Calculated properties

Pt₃CoMg₄Sb₄ (No. 215) by PBEsol+DMFT → electronic heat capacity coefficient γ 12.42 mJ/(mol K²)
L12 Rh₃V, ε_[111] = -0.75%, uniaxial by PBEsol+DMFT → electronic heat capacity coefficient γ 6.400 mJ/(mol K²)
Al₃ZnCo₂ (No. 123), (101) surface plane, 5.5 Å thick film by PBEsol+DMFT → electronic heat capacity coefficient γ 15.936 mJ/(mol K²)
dimolybdenum carbide (Mo₂C) (No. 164) by PBEsol+DMFT → electronic heat capacity coefficient γ 3.672 mJ/(mol K²) [experiment: Mo2C (Pbcn): Sommerfeld coefficient 5.61 mJ/(mol K²) (at a low temperature, from the heat capacity, on a polycrystal)]
Al₂Co₂Si (No. 164), ε_[0001] = -2%, uniaxial by PBEsol+DMFT → electronic heat capacity coefficient γ 9.035 mJ/(mol K²)
WVS₃Se (No. 156), at a pressure of 8 GPa by PBEsol+DMFT → electronic heat capacity coefficient γ 11.202 mJ/(mol K²)
VTa (Cmmm), on the lattice of VMo by PBEsol+DMFT → electronic heat capacity coefficient γ 9.362 mJ/(mol K²)
PdFeS₂ (No. 187) by PBEsol+DMFT → electronic heat capacity coefficient γ 12.240 mJ/(mol K²)
Au₄Nb (No. 87), (100) surface plane, 9.6 Å thick film by PBEsol+DMFT → electronic heat capacity coefficient γ 10.270 mJ/(mol K²)
Pt₂PdTa₃ (No. 123) by PBEsol+DMFT → electronic heat capacity coefficient γ 9.078 mJ/(mol K²)
NiAs-type titanium monosulfide (TiS) by PBEsol+DMFT → electronic heat capacity coefficient γ 4.634 mJ/(mol K²)
Ga₂Rh₂Ge (No. 164) by PBEsol+DMFT → electronic heat capacity coefficient γ 6.125 mJ/(mol K²)
Ni₂CoMo (No. 123) by PBEsol+DMFT → electronic heat capacity coefficient γ 19.684 mJ/(mol K²)
Mo₄CP (No. 97) by PBEsol+DMFT → electronic heat capacity coefficient γ 11.766 mJ/(mol K²)
MoVS₂Se₂ (No. 160), under biaxial strain of -1.6% in the (0001) plane by PBEsol+DMFT → electronic heat capacity coefficient γ 12.906 mJ/(mol K²)
NbW₂ (No. 63) by PBEsol+DMFT → electronic heat capacity coefficient γ 2.985 mJ/(mol K²)
VTa₇ (No. 47) by PBEsol+DMFT → electronic heat capacity coefficient γ 29.008 mJ/(mol K²)
Fe₄ReV₅ (No. 123) by PBEsol+DMFT → electronic heat capacity coefficient γ 73.38 mJ/(mol K²)
NbW4 (I4/m) by PBEsol+DMFT → electronic heat capacity coefficient γ 4.595 mJ/(mol K²)
MoTa₂CB₂ (No. 6) by PBEsol+DMFT → electronic heat capacity coefficient γ 5.094 mJ/(mol K²)
VMn2As (Fm-3m), (110) surface, 8.0 Å film by PBEsol+DMFT → electronic heat capacity coefficient γ 21.916 mJ/(mol K²)
KTiS2 (R3m) by PBEsol+DMFT → electronic heat capacity coefficient γ 13.032 mJ/(mol K²)
NbZr₂Sb (No. 123) by PBEsol+DMFT → electronic heat capacity coefficient γ 6.288 mJ/(mol K²)
ZrRuSi (Pnma) by PBEsol+DMFT → electronic heat capacity coefficient γ 2.931 mJ/(mol K²)
MnNiY (No. 51) by PBEsol+DMFT → electronic heat capacity coefficient γ 17.856 mJ/(mol K²)
CaNiSb2 (P4/nmm), (100) surface, 6.5 Å film by PBEsol+DMFT → electronic heat capacity coefficient γ 9.104 mJ/(mol K²)
HfTi2N2 (Immm), at 5 GPa by PBEsol+DMFT → electronic heat capacity coefficient γ 5.765 mJ/(mol K²)
Zn₂RhMgO₆ (No. 146), at a pressure of 5 GPa by PBEsol+DMFT → electronic heat capacity coefficient γ 21.77 mJ/(mol K²)
NbHfCS (No. 187) by PBEsol+DMFT → electronic heat capacity coefficient γ 3.444 mJ/(mol K²)
Ga₄V (No. 229), at the lattice parameters of MnGa₄ by PBEsol+DMFT → electronic heat capacity coefficient γ 12.725 mJ/(mol K²)
VPt3, (001) film, about 9 Å thick ({0001} on the underlying hexagonal axes), with Rh for the outermost Pt by PBEsol+DMFT → electronic heat capacity coefficient γ 15.804 mJ/(mol K²)
RuSe₄ (No. 12), under biaxial strain of +1.5% in the (001) plane by PBEsol+DMFT → electronic heat capacity coefficient γ 3.285 mJ/(mol K²)